First-principles data

r2SCAN meta-GGA gives Pb5HgSe3Te3 in #156 a volume per atom of 31 Å³ per atom. GGA-PBEsol gives Ba5Sb4O15 in P-3m1 a volume per atom of 14 Å³ per atom. HSE06 hybrid DFT gives ordered Cs0.5Rb0.5S in #44 a volume per atom of 41 Å³ per atom. r2SCAN meta-GGA gives Zr2Ru3In in P4/mmm a volume per atom of 17 Å³ per atom. r2SCAN meta-GGA predicts that sanmartinite (zinc tungstate) (-1% uniaxial strain parallel to [010]) has a volume per atom of 11 Å³ per atom. Measurements on unstrained ZnWO4 (P2/c) find a volume of 11.07 Å³/atom (293 K, diffraction). r2SCAN meta-GGA predicts that La4PN2 in #63 has a volume per atom of 22 Å³ per atom. MS-PBEl gives zinc germanium arsenide in #160 a volume per atom of 23 Å³ per atom. When ZnGeAs2 (I-42d) is measured, the volume is 22.40 Å³/atom (diffraction). EAM (force field) predicts that TaW in P21/m has a volume per atom of 17 Å³ per atom. PET-OMat-S (machine-learned potential) predicts that In2GeSTe2 in #156 has a volume per atom of 27 Å³ per atom. r2SCAN meta-GGA gives Zn2AsI in #33 a volume per atom of 27 Å³ per atom. EAM (force field) predicts that Pt7Pd in Fm-3m has a volume per atom of 15 Å³ per atom. r2SCAN meta-GGA predicts that Sr2PtZn2 in C2/m has a volume per atom of 26 Å³ per atom.